Calculated properties

1. La5Si2P2 [Cmce], (100) surface, ending in P over 2 La: r2SCAN+rVV10 E_vac − E_F 3.30 eV
2. CsBiZnF6 [No. 163]: r²SCAN calculated E_gap 5.04 eV
3. AuO(OH) [No. 2]: r²SCAN energy offset between the first and second valence bands 1.01 eV
4. CsRb2PuI8 [No. 10]: r2SCAN+U net magnetization 0.02 μ_B/atom
5. Ba2YMoO6 [P-1]: r2SCAN+U Ba-projected ⟨ω_ph⟩ 93 cm^-1, Y-projected ⟨ω_ph⟩ 207 cm^-1, Mo-projected ⟨ω_ph⟩ 256 cm^-1, O-projected ⟨ω_ph⟩ 356 cm^-1
6. strontium aluminate [No. 5]: AM05 volume per atom 13.9 Å³/atom [lab value: SrAl2O4 (P21): volume = 13.71 Å³/atom (diffraction)]
7. Ti2CN [No. 123]: r²SCAN real part of the dielectric constant at a wavelength of 633 nm 2.4, imaginary part of the dielectric function at 633 nm 6.9
8. SrP [No. 189], (10-11) slab: r²SCAN (remark: may be polar) specific surface energy 0.82 J m⁻²
9. MgTiGa2 [P4/mmm]: r²SCAN ΔE_f -0.35 eV atom⁻¹
10. K3BiO4 [P-1]: r²SCAN m*_h,a 2.2 m_e, m* of holes at 20° from the normal to (001) 31 m_e
11. HgTl2PbCl4 [C2/m], -3% biaxial strain in the (100) plane, other dimensions held: SevenNet-l3i5 (machine-learned potential) (remark: doubtful: it relaxed to a cell whose proportions differ from the given one's by over 8%) strain energy 3.591 meV/atom, ⟨σ_∥⟩ (tension positive) -0.636 GPa
12. Hf3Ti2Ir3 [No. 193]: r²SCAN average QTAIM atomic volume of Hf 15.1 Å3, average QTAIM atomic volume of Ti 9.8 Å3, average QTAIM atomic volume of Ir 24.9 Å3
13. iridium trifluoride [No. 167]: r2SCAN + SOC (remark: The undoped crystal's own electrons and holes change the coefficient by 10 μV/K or more up to 10¹⁸ per cm³ at 900 K, and the second set's often at heavier doping and lower temperature too. Those values hang on the gap, and on giving electrons and holes the same relaxation time. r2SCAN usually makes a gap too narrow. HSE06 gives these bands a gap of 3.11 eV) intrinsic thermopower at 900 K -560 uV/K
14. Ti5Mn7 [No. 164]: r²SCAN C11 172 GPa, C12 7.4 GPa, C13 5.6 GPa, C33 182 GPa, C44 51.9 GPa, C14 -6.7 GPa
15. Bi2Te3(0001)/rhombohedral Ga2O3(0001): r2SCAN+rVV10 interfacial work of separation 0.40 J m⁻², shortest interatomic distance across the interface 2.77 angstrom, interface dipole -0.65 eV
16. ZrIn2Sb [No. 99]: r²SCAN average partial charge on zirconium by Bader partitioning 1.26 e, average partial charge on indium by Bader partitioning -0.15 e, average partial charge on antimony by Bader partitioning -0.96 e
17. AuSn3P [No. 11]: r2SCAN+rVV10 electric field gradient V_zz at P 2.49 ×10²¹ V/m², electric field gradient asymmetry η at the phosphorus nucleus 0.51
18. Al4SiO8 [C2/m], Si vacancy: r2SCAN with HSE06 band edges (remark: further charges may be stable) (+/0) level relative to the valence band maximum 1.40 eV, (+/0) level's depth below the conduction band minimum 5.23 eV, (0/−) level relative to the valence band maximum 1.97 eV, (0/−) level's depth below the conduction band minimum 4.66 eV, (−/2−) level relative to the valence band maximum 2.13 eV, (−/2−) level's depth below the conduction band minimum 4.50 eV
19. MnPtF6 [No. 148]: HSE06 (remark: not the ground state) maximum local spin moment 4.583 μB
20. CoZnSnO4 [No. 74], Vac_Zn^×, simulation box of 28 atoms: PBE0 calculated largest eigenvalue gap in the neighborhood of the Fermi level 1.223 eV, calculated energy separation between the highest filled and lowest empty states 0.000 eV, net spin magnetic moment per cell 12 μB, maximum local spin moment 2.941 μB
21. tellurium trioxide [No. 167], Pd_Te, site fraction 1/8: WC net spin magnetic moment per cell 2 μB, maximum local spin moment 0.377 μB
22. MgTa2N [No. 194]: r²SCAN bulk modulus B 147 GPa
23. Ni(111)/Be(10-11): r2SCAN+rVV10 interfacial work of separation 4.74 J m⁻², shortest interatomic distance across the interface 2.07 angstrom, work function of Ni minus that of Be -0.234 eV
24. Bi2Sb2S3 [No. 166]: r2SCAN+rVV10 avg. on-site spring constant k of Bi 87 N/m, avg. on-site spring constant k of Sb 114 N/m, avg. on-site spring constant k of S 68 N/m
25. Pd7RhSe8 [No. 81], double counting: fixed, bands: pbesol, kelvin: 600: PBEsol+DMFT at 600 K with a fixed double counting magnetic-ion share of the DMFT DOS at the gap edge where that share is smaller (0 if gapless or if a wide band sets the gap) 0.00 %
26. Li2MnSiSe4 [No. 31]: r²SCAN ΔE_hull 0.0 meV/atom, cohesive energy E_c 3.65 eV atom⁻¹, ρ_calc 3.67 g/cc
27. Sc6TeSe3S2 [C2/m]: r²SCAN N(E_F) 0.58 per eV per atom
28. Sr2Fe2O5 [Pbam]: r2SCAN+U electron density-of-states effective mass 8.1 m_e, N_c at 300 K 5.8e+20 cm⁻³, energy difference from the first conduction band to the next with the same spin 0.00 eV, effective hole mass 3.7 m_e, hole DOS mass m_dh 4.7 m_e, N_V (300 K) 2.6e+20 cm⁻³
29. NaPbCuO4 [No. 74]: r²SCAN ΔE_hull 91 meV/atom, cohesive energy E_c 3.72 eV atom⁻¹, ρ_calc 6.26 g/cc, SOC-corrected formation energy -0.951 eV atom⁻¹
30. InGaS3 [No. 1]: r2SCAN+rVV10 intralayer electron effective mass 0.25 m_e, electron density-of-states effective mass 0.26 m_e, N_c at 300 K 3.3e+18 cm⁻³, gap to the next-higher conduction band 1.28 eV, effective hole mass 5.3 m_e, in-plane hole effective mass m*_h,∥ 4.5 m_e
31. Ce2Fe2O5S2 [No. 139]: r²SCAN T_N 463 K, mean-field ordering temperature 1530 K, T_CW -1680 K, energy width of the spin-wave spectrum 155 meV, largest spin-wave velocity 40 km/s
32. Mg24IrN15 [No. 148]: HSEsol ΔE_f -0.71 eV atom⁻¹